Computed values

Ca2Zn4GaGe3 (calcium zinc gallium germanide) (No. 115) by DFT-r2SCAN → occupation n_4s per Ge atom 1.7, occupied Ge 4s band center relative to the Fermi level -8.92 eV, occupation n_4p per Ge atom 4.0, occupied Ge 4p band center relative to the Fermi level -3.11 eV
K2ScU3O11 (potassium scandium uranium oxide) (No. 15) by r2SCAN+U → convex hull distance ΔE_hull 15 meV atom⁻¹, ρ 6.74 g cm⁻³
intermetallic Mg4Zr (No. 139) by DFT-r2SCAN → main component Vzz of the EFG tensor at Zr 4.99 ×10²¹ V/m², electric field gradient asymmetry η at the zirconium nucleus 0.00, absolute value of the nuclear quadrupole coupling constant of zirconium 21.2 MHz, highest Zr NQR frequency 6.37 MHz
LaTaN3 (lanthanum tantalum nitride) (No. 12) by DFT-HSE06 → calculated direct gap Eg^dir 2.03 eV, calculated fundamental gap including spin–orbit effects 1.82 eV, calculated lowest direct bandgap including spin-orbit interaction 2.03 eV
Cr7Ge (chromium germanide) (No. 200), +2% biaxial strain parallel to (111) by DFT-PBEsol → mean density of states in a window of roughly ±0.2 eV centred on EF 0.943 states/eV per atom, elastic strain energy 10.21 meV atom⁻¹, average in-plane stress (tensile positive) 7.035 GPa
Rb2CaCeO4 (P2/m) by r2SCAN shifted to the HSE06 gap → photon energy hν at the 1 per micron onset of direct absorption 4.30 eV, calculated absorption onset relative to the band gap 0.24 eV, photon energy hν at the 10 per micron onset of direct absorption 4.72 eV, absorption coefficient at 589 nm from direct transitions 0.00 per μm, limiting efficiency of a 0.5-micrometre-thick solar cell based on the direct absorption spectrum 0.0 %
intermetallic V3CoNi4 (No. 139) by DFT-r2SCAN → bare Drude plasma energy 4.00 eV, minimum Drude plasma frequency over polarization directions 2.82 eV, lowest plasmon energy 13.86 eV, quasi-static Q_LSPR (−ε1/ε2) at 633 nm 0.05, total solar absorptance of an opaque surface 35 %, fraction of daylight transmitted by a 10-nm-thick film 12 %
PbB2ZrS3O3 (No. 1) by DFT-PBEsol → me* 1.06 mₑ
Pm2O3 (P-3m1), at 600 K by DFT-r2SCAN → a-axis lattice thermal conductivity of a single 100 nm grain 2.5 W/(m·K), lattice thermal conductivity along the b axis within a single 100 nm grain 2.5 W/(m·K), κL ∥ c (within one 100 nm grain) 2.2 W/(m·K)
intermetallic La3MnBi5 (No. 193) by r2SCAN+rVV10 → ⟨V_Bader⟩(La) 24.1 Å^3, ⟨V_Bader⟩(Mn) 15.2 Å^3, ⟨V_Bader⟩(Bi) 36.1 Å^3
Mg2PtZn6 (P-3m1) by DFT-r2SCAN → plasma frequency 5.93 eV, root-mean-square Fermi velocity 8.37 ×10⁵ m/s, ρλ 12.8 ×10⁻¹⁶ Ω m², lowest free-carrier plasma energy 5.61 eV, largest intraband plasma frequency 6.52 eV, ρ0λ along the best axis 10.5 ×10⁻¹⁶ Ω m²
YCrO3(001) covered by LaCuO3(10-14) by r2SCAN+rVV10 → shortest nearest-neighbor distance across the interface 1.88 Å, interface dipole (ID) 1.18 eV
Y2CF2 (No. 164) by r2SCAN+D3(BJ)-ATM → average volume per atom 14.6 Å^3/atom
intermetallic Zn2In2Bi (No. 127) by DFT-r2SCAN → K0 49 GPa
VPdNi2Ge2 (P4mm) by DFT-HSE06 → lowest zone-center optical phonon frequency (negative if imaginary) 97.28 cm-1
WN2 (tungsten nitride) (No. 181), temperature: 300 by PET-MAD, anharmonic (SCPH), at 300 K, on a structure that the potential relaxed and DFT didn't → volume at 300 K from SCPH with a machine-learned potential 20.68 Å^3/atom; vs experimental value: WN2 (R-3m): volume 13.18 Å³/atom (diffraction)
Li6HfTi2N6 (lithium hafnium titanium nitride) (No. 147) by r2SCAN + SOC → spin-orbit-induced spin splitting in the valence band 0.00 meV, valence-band linear Rashba/Dresselhaus spin-splitting coefficient 0.00 eV Å, conduction-band spin splitting 0.00 meV, linear spin-splitting coefficient of the conduction band 0.00 eV Å
Hf4RhCu (P4/mmm), (110) surface, 9.0 Å film by r2SCAN+SOC → mean density of states in a window of roughly ±0.2 eV centred on EF 0.718 states/eV per atom
Zr2N2Se(10-10) surface (No. 194), outermost layer a half layer of Se, subsurface ZrN by DFT-r2SCAN → surface energy σ 1.11 J m-2
Al3PAs2 (No. 119) by PBEsol+D3(BJ) → average volume per atom 21.6 Å^3/atom
BiCuF6 (bismuth copper fluoride) (No. 12) by r2SCAN+U+rVV10 → convex hull distance ΔE_hull 75 meV atom⁻¹, ρ 6.56 g cm⁻³, DFT+SOC formation energy -1.964 eV per atom
NiP4O11 (P21/c), neutral Ni vacancy, Ni-rich by r2SCAN+U → total magnetic moment change ΔM 0.0 μ_B
NiZnSb2 (nickel zinc antimonide) (No. 164) by DFT-r2SCAN → density of states at the Fermi energy 0.38 per eV per atom
intermetallic ScCu2Ga (No. 194) by DFT-r2SCAN → reflectivity at 450 nm 45 %, reflectivity at 550 nm 46 %, reflectivity at 633 nm 39 %, reflectivity at 650 nm 37 %